{"formula": "Bi2Sc4AsP", "sg": "No. 10", "xc": "r2SCAN", "V/N [Å³ per atom]": 23}
{"formula": "HfCs2O3", "sg": "No. 63", "xc": "r2SCAN", "V/N [Å³ per atom]": 22}
{"formula": "ZnAuPd", "sg": "No. 107", "xc": "PBEsol", "V/N [Å³ per atom]": 15}
{"formula": "CuInC4N4", "sg": "P-43m", "xc": "PBEsol", "V/N [Å³ per atom]": 22}
{"formula": "RhTi2", "sg": "No. 139", "case": "ε_[001] = -1%, uniaxial", "xc": "revTPSS", "V/N [Å³ per atom]": 15}
{"formula": "La2PdAu3Ge4", "sg": "P-4m2", "xc": "r2SCAN", "V/N [Å³ per atom]": 21}
{"formula": "Hg3S2Te", "sg": "No. 44", "xc": "Stillinger-Weber (force field)", "V/N [Å³ per atom]": 28}
{"formula": "B6P2AsSb3", "sg": "No. 156", "xc": "r2SCAN", "V/N [Å³ per atom]": 15}
{"formula": "SrRb3Cs2Br6", "sg": "No. 12", "xc": "r2SCAN+rVV10", "V/N [Å³ per atom]": 43}
{"formula": "Sr6AsS4", "sg": "No. 63", "xc": "r2SCAN+rVV10", "V/N [Å³ per atom]": 29}
{"formula": "Ag7Au2In2", "sg": "C2/m", "xc": "r2SCAN", "V/N [Å³ per atom]": 19}
{"formula": "Al(C4O4)(OH)·3H2O", "sg": "No. 2", "xc": "r2SCAN+rVV10", "V/N [Å³ per atom]": 9}
{"formula": "AlZn2AgLa", "sg": "No. 44", "xc": "r2SCAN", "V/N [Å³ per atom]": 21}
{"formula": "Ga2CrTi3C2", "sg": "No. 156", "xc": "r2SCAN", "V/N [Å³ per atom]": 13}
{"formula": "Ag6InCl12", "sg": "R-3", "xc": "r2SCAN+rVV10", "V/N [Å³ per atom]": 23}
{"formula": "PdBa2O4", "sg": "No. 139", "xc": "r2SCAN", "V/N [Å³ per atom]": 16}
{"formula": "α-potassium ytterbium tungstate", "xc": "LAK", "V/N [Å³ per atom]": 13}
{"formula": "Al2YN3", "sg": "No. 36", "xc": "r2SCAN", "V/N [Å³ per atom]": 12}
{"formula": "manganese gallium selenide", "sg": "No. 121", "experimental value": "MnGa2Se4 (I-4): volume 24.76 Å³/atom (diffraction)", "xc": "r2SCAN", "V/N [Å³ per atom]": 25}
{"formula": "RuNdCa2O6", "sg": "No. 225", "xc": "PBEsol", "remark": "doubtful", "V/N [Å³ per atom]": 13}
{"formula": "GeNb2O6", "sg": "No. 9", "xc": "r2SCAN", "V/N [Å³ per atom]": 13}
{"formula": "Cd4RbP2Sb", "sg": "No. 166", "xc": "PBEsol", "V/N [Å³ per atom]": 27}
{"formula": "α-SrSiO3", "sg": "C2/c", "case": "-1% biaxial strain in the (010) plane", "experimental value": "unstrained SrSiO3 (C2/c): volume 14.92 Å³/atom (293 K, diffraction)", "xc": "rigid-ion Morse (force field)", "V/N [Å³ per atom]": 15}
{"formula": "MnMg3Tl4F12", "sg": "No. 229", "xc": "r2SCAN+U", "V/N [Å³ per atom]": 14}